Simulation summary

* Li2CeSbSe4 (I-4m2): r²SCAN convex hull distance ΔE_hull 21 meV atom⁻¹, cohesive energy 3.78 eV per atom, total density of states (TDOS) at EF 0.33 per eV per atom, band value of the electronic specific heat coefficient 6.24 mJ/(mol K²), D_calc 5.02 g cm⁻³, DFT+SOC formation energy -1.299 eV per atom
* V13W3 (Amm2, #38): r²SCAN convex hull distance ΔE_hull 15 meV atom⁻¹, cohesive energy 5.31 eV per atom, total density of states (TDOS) at EF 1.41 per eV per atom, band value of the electronic specific heat coefficient 53.3 mJ/(mol K²), D_calc 9.16 g cm⁻³, DFT+SOC formation energy -0.021 eV per atom
* GaAlSe3 (Cc): r²SCAN direction-averaged CLTE at 300 K 9.574 ppm/°C, Grüneisen parameter at 300 K 0.616, Cp(300 K) 115.40 J/(mol K), entropy S at T = 298.15 K 168.35 J/(mol K)
* NiAs-type BaO (P63/mmc), started as P63/mmc: PBEsol entropy S at T = 298.15 K 67.84 J/(mol K); vs experiment: BaO (Fm-3m): standard entropy = 70.4 J/(mol K) (298 K)
* Ta2VFe5B2 (P4/mbm, #127): r²SCAN convex hull distance ΔE_hull 136 meV atom⁻¹, cohesive energy 5.91 eV per atom, total density of states (TDOS) at EF 0.32 per eV per atom, band value of the electronic specific heat coefficient 7.6 mJ/(mol K²), D_calc 10.89 g cm⁻³, DFT+SOC formation energy -0.284 eV per atom
* SrAgScSe3 (P21/m): r²SCAN S_vib(50 K) 34.2 J/(mol K), S_vib(100 K) 94.2 J/(mol K), S_vib(200 K) 181.8 J/(mol K), S_vib(298 K) 238.2 J/(mol K), S_vib(600 K) 340.8 J/(mol K), S_vib(1000 K) 417.0 J/(mol K)
* C40 TaSi2 (P6222, #180): r²SCAN volume V at T = 300 K 14.53 A^3/atom, crystal density (300 K) 9.03 g cm⁻³, static bulk modulus B0 194 GPa, B(0 K) 191 GPa, B(300 K) 188 GPa, constant-pressure heat capacity at 300 K 66.6 J/(mol K); vs experiment: volume = 14.47 Å³/atom (diffraction), density = 9.1 g/cm³ (ceramic, 298 K), bulk modulus = 192.5 GPa (295 K, resonant ultrasound spectroscopy), heat capacity = 65.34 J/(mol K) (298.15 K)
* Y2O3 (R-3c, #167): PBEsol direction-averaged CLTE at 300 K 6.206 ppm/°C, Grüneisen parameter at 300 K 1.109, Cp(300 K) 102.80 J/(mol K), entropy S at T = 298.15 K 103.40 J/(mol K); vs experiment: Y2O3 (Ia-3): linear thermal expansion coefficient = 7.5 10⁻⁶/K (273 to 1000 K), heat capacity = 102 J/(mol K) (298 K); Y2O3 (bcc, Ia-3): Grüneisen parameter = 1.09 (high-temperature value, thermal expansion); Y2O3 (cubic, Ia-3): standard entropy = 99 J/(mol K) (298 K)
* RhSn2 (I4/mcm, #140), -1% biaxial strain in the (001) plane: PBEsol+DMFT electronic specific heat coefficient 2.952 mJ/(mol K²)
* La5Zn2O2 (Ima2, #46): r2SCAN+rVV10, harmonic, at constant volume constant-volume heat capacity at 298 K (r2SCAN, harmonic approximation) 212.4 J/(mol K)
* Pd2AuSb (P4/mmm): r²SCAN convex hull distance ΔE_hull 106 meV atom⁻¹, cohesive energy 3.77 eV per atom, total density of states (TDOS) at EF 0.36 per eV per atom, band value of the electronic specific heat coefficient 3.44 mJ/(mol K²), D_calc 12.62 g cm⁻³, DFT+SOC formation energy -0.219 eV per atom
* V8Ga (I4/mmm): r²SCAN convex hull distance ΔE_hull 34 meV atom⁻¹, cohesive energy 4.56 eV per atom, total density of states (TDOS) at EF 0.98 per eV per atom, band value of the electronic specific heat coefficient 20.79 mJ/(mol K²), D_calc 6.50 g cm⁻³